The ionization energy of the Os atom is 814 kJ/mol. The measured ionization energy of Si is 787 kJ/mol. The ionization energy of Ne is 2081 kJ/mol. The ionization energy of Cs is 376 kJ/mol. The measured ionization energy of Sm is 545 kJ/mol. The element Fr has an ionization energy of 393 kJ/mol. The ionization energy of Bk is 598 kJ/mol. For B, the ionization energy is 801 kJ/mol. Cd's ionization energy is 868 kJ/mol. In the gas phase, Zn has an ionization energy of 906 kJ/mol as a free atom.